DFT results

DFT (PBE) predicts that Cs7Li2(PO4)2 (P-1) has a formation energy of -1.85 eV/atom.
PBEsol predicts that Ru: the Ru(0001) surface with 2 O and 1 H added, structure 1f3bbc has an energy from the start of -0.38 eV.
DFT (PBE) gives HfRe2 (P6_3/mmc) a magnetic moment of 0.00 μB/atom.
rev-vdW-DF2 gives ScBC (P6_3/mmc) a formation energy of -0.70 eV/atom.
PBE0@PBE gives calcium cyanamide (CaCN2) (R-3m) a calculated band gap of 5.57 eV.
mBJ predicts that Y2In3BN6 (Cm) has a hole mass (harmonic mean over directions) of 1.237 m_e.
As measured, BiSI (Pnma) has a smallest direct gap of 1.63 eV (room-temperature photoluminescence peak). hybrid DFT (HSE06) predicts that bismuth sulfoiodide (BiSI) (P3m1) has a calculated least direct gap of 2.62 eV.
DFT (PBE) gives HfTaC2 (P4/mmm) a density of states within about 0.2 eV of the Fermi level of 0.267 states/eV per atom and a mean Fermi velocity of 7.952 10⁵ m/s.
DFT (r2SCAN) predicts that Mg2NiMn3O8 (C2/m) has a density of 4.54 g/cm³ and a cohesive energy of 5.10 eV/atom.
PBE+SOC predicts that rhombohedral Sb (R-3m) (at 0.5 GPa) (remark: doubtful) has a density of states within about 0.2 eV of the Fermi level of 0.059 states/eV per atom.
r2SCAN+D3, for the best-conducting or the mean polarisation predicts that Ba2N2Te (C2/m) has an energy of the lowest plasmon for the best-conducting or the mean polarisation of 1.87 eV.
DFT (r2SCAN) gives sodalite-type Sr4Al6O12Te a density of 3.33 g/cm³, an energy above competing phases of -14 meV/atom and a cohesive energy of 6.06 eV/atom.
r2SCAN+rVV10 gives Li2MgS2 (P-3m1) a volume of 15.9 Å³/atom.
hybrid DFT (HSE06) gives SrCaCdBiAs (Cmc21) a calculated band gap of 0.59 eV.
r2SCAN+rVV10, from the optical spectrum gives Hg2InNbF6 (P3) a plasma energy of the free electrons of 2.79 eV.
a constant relaxation time in PBE with spin-orbit coupling gives CaNd3ON3 (P4/mmm) (temperature: 600) a Seebeck coefficient without doping at 600 K of -32 μV/K.